Simulation summary

crystal & symmetry & system & method & atomic volume [Å3/atom] & lab value \\
\hline
TlRbI$_3$Br & I4mm, no. 107 & - & DFT (r2SCAN) & 45.6 & - \\
Pd$_5$Tl$_2$Se$_4$S$_2$ & C2/m, no. 12 & - & DFT (r2SCAN) & 20.9 & - \\
WZrC$_2$ & P$\bar{6}$m2, no. 187 & - & DFT (PBEsol) & 11.2 & - \\
ilmenite CdTiO3 & R-3 & - & PET-OMAD-S (machine-learned potential) & 11.7 & volume 11.85 Å³/atom (diffraction) \\
Ca2MgN2 & I4/mmm & - & DFT (r2SCAN) & 16.9 & - \\
Ca4NiO5 & C2/m & - & r²SCAN+U & 12.8 & - \\
ZnCdBeTe$_3$ & P3m1, no. 156 & - & DFT (PBE) & 29.1 & - \\
CsCl-type ZnY & - & - & LAK & 23.9 & volume 22.56 Å³/atom (diffraction) \\
B1 zirconium mononitride & - & - & DFT (r2SCAN) & 12.1 & volume 11.99 Å³/atom (diffraction) \\
HgBaO$_2$ & P2$_1$2$_1$2, no. 18 & - & DFT (PBEsol) & 20.1 & HgBaO2 (P6322): volume 20.59 Å³/atom (diffraction) \\
TlCdAs & P4/nmm, no. 129 & - & DFT (PBE) & 27.4 & - \\
Rb$_2$PtI$_6$ (rubidium hexaiodoplatinate) & Fm$\bar{3}$m, no. 225 & - & DFT (PBEsol) & 38.5 & volume 39.20 Å³/atom (diffraction) \\
In$_2$Li$_3$ & R$\bar{3}$m, no. 166 & - & PET-OMat-S (machine-learned potential) & 19.0 & volume 19.18 Å³/atom (diffraction) \\
HgK$_2$Te$_2$ & Ibam, no. 72 & - & DFT (r2SCAN) & 38.8 & - \\
ferroelectric KDP (KDP) & - & - & r²SCAN+rVV10 & 11.8 & volume 11.85 Å³/atom (diffraction) \\
Hf4Os5Ga & R-3m & - & DFT (PBE) & 16.7 & - \\
B2 cobalt aluminide & - & - & EAM (force field) & 13.1 & - \\
tetragonal calcium acetylide & - & +1.5% uniaxial strain along [110] & DFT (PBEsol) & 15.6 & unstrained CaC2 (P-1): volume 16.32 Å³/atom (diffraction) \\
AlEuCs$_3$Te$_4$ & C2, no. 5 & - & DFT (PBE) & 51.9 & - \\
InGaP$_2$ & P3m1, no. 156 & - & PET-OMat-S (machine-learned potential) & 23.6 & - \\
zinc-blende silicon carbide & - & +0.5% biaxial strain in the (001) plane & Tersoff (force field) & 10.4 & unstrained SiC (F-43m): volume 10.35 Å³/atom (diffraction) \\
quartz (silicon dioxide) & P3$_1$21, no. 152 & -2.4% biaxial strain in the (0001) plane & DFT (PBEsol) & 12.3 & unstrained SiO2 (P3221): volume 12.56 Å³/atom (diffraction) \\
NbCrBa$_2$O$_6$ & Fm$\bar{3}$m, no. 225 & - & DFT (r2SCAN) & 13.0 & - \\
rhombohedral germanium monotelluride & - & -0.75% biaxial strain in the (0001) plane & PET-OMat-S (machine-learned potential) & 28.3 & unstrained GeTe (Fm-3m): volume 26.81 Å³/atom (diffraction) \\
marcasite-type RuAs2 & Pnnm & - & DFT (PBEsol) & 16.6 & volume 16.61 Å³/atom (diffraction) \\
fcc elemental silver & - & at 15 GPa & MACE-MPA-0 (machine-learned potential) & 15.9 & Ag (Fm-3m) at ambient pressure: volume 17.05 Å³/atom (293 K, diffraction) \\
Al$_2$Ru & P4/mmm, no. 123 & - & PET-OMAD-S (machine-learned potential) & 16.5 & - \\
Cs3V2O3(O2)F5 & P-1 & - & DFT (r2SCAN) & 19.5 & - \\
B$_2$NAs & P$\bar{4}$m2, no. 115 & - & DFT (PBE) & 9.7 & - \\
HfTi3N4 & Pm-3m & - & PET-OMAD-S (machine-learned potential) & 9.9 & - \\
Sc$_4$Sb$_3$P & Pm$\bar{3}$m, no. 221 & - & PET-OMAD-S (machine-learned potential) & 23.0 & - \\
Ru$_3$Zr$_3$Sb$_2$As & P$\bar{6}$2m, no. 189 & - & DFT (r2SCAN) & 18.1 & - \\